Simulation summary

Task: estimate the LDA result for tetragonal ordered Zr4CuAs0.5P0.5 (space group P422) (m/n superlattice, m = 1, n = 1).
Answer: calculated band gap 0.0 eV

Q: What does r2SCAN+rVV10 give for amorphous 47.1Ta2O5–52.9GeO2 (mol%) (remark: a learned potential made the glass)?
A: The density is 6.280 g/cm³, the Young's modulus is 80.990 GPa, the mean coordination of the cations is 5.120, the mean bond length is 1.893 Å and the formation energy is -2.597 eV/atom.

Experimentally, CsCl (Pm-3m) has a highest zone-centre phonon of 101 cm⁻¹ (film, far-infrared transmission).
Q: What does r2SCAN+rVV10 give for rock-salt CsCl (space group Fm-3m) (remark: without LO-TO splitting)?
A: The highest zone-center phonon is 110 cm⁻¹.

Task: estimate the HSE06 result for a Hf-on-Al substitution paired with a Hf-on-Al substitution in theta-aluminium oxide (space group C2/m) (remark: the host may rearrange around Hf_Al–Hf_Al(-1)).
Answer: net spin moment (charge -1) 1 μB

Task: estimate the r2SCAN+rVV10 result for Pt(111) grown on AlSb(111)A, lattice match 4.
Answer: shortest distance across 2.46 Å and interface dipole 1.35 eV

Task: estimate the r2SCAN result for orthorhombic magnesium gallium tantalum nitride (Mg2GaTaN4) (space group Pmn2_1) (remark: without LO-TO splitting).
Answer: highest zone-center phonon 833 cm⁻¹

Q: What does r2SCAN give for orthorhombic ordered SrPdSi0.5Ge2.5 (space group Amm2)?
A: The lattice constant a is 6.320 Å, the lattice constant b is 6.338 Å, the lattice constant c is 10.13 Å, the density is 6.379 g/cm³ and the mean distance to the nearest neighbour is 2.654 Å.

Task: estimate the PBEsol result for monoclinic yttrium zirconium scandium phosphide (Y4ZrSc3P4) (space group C2/m).
Answer: volume 20 Å³ per atom

Task: estimate the r2SCAN shifted to the HSE06 gap result for monoclinic K2(PF6)Br (space group C2/m).
Answer: onset of direct absorption at 1 per μm 5.97 eV, calculated onset above band gap 0.02 eV, onset of direct absorption at 10 per μm 6.45 eV, direct absorption at 589 nm 0.00 per μm and efficiency of an ideal solar cell 0.5 μm thick by direct absorption 0.0 %

Q: What does r2SCAN+rVV10 give for monoclinic C14H16CdN2O6S (space group C2/c)?
A: The mean Bader basin volume (N) is 13.8 Å³, the mean Bader basin volume (H) is 4.9 Å³, the mean Bader basin volume (Cd) is 15.3 Å³, the mean Bader basin volume (C) is 9.5 Å³, the mean Bader basin volume (O) is 16.7 Å³ and the mean Bader basin volume (S) is 3.6 Å³.

Q: What does HSE06 give for orthorhombic dipotassium disilicate (space group Pbcn)?
A: The calculated band gap is 6.0 eV.

Task: estimate the PBEsol result for an Ir-on-Rh substitution (next to 12 Rh) in cubic Rh-Co compound Rh7Co (space group Fm-3m) (site fraction 1/28) (remark: not the ground state).
Answer: density of states within about 0.4 eV of the Fermi level 1.350 states/eV per atom, spin polarisation near the Fermi level 0.61 %, net spin moment of the cell 12.34 μB and largest spin moment on one atom 1.868 μB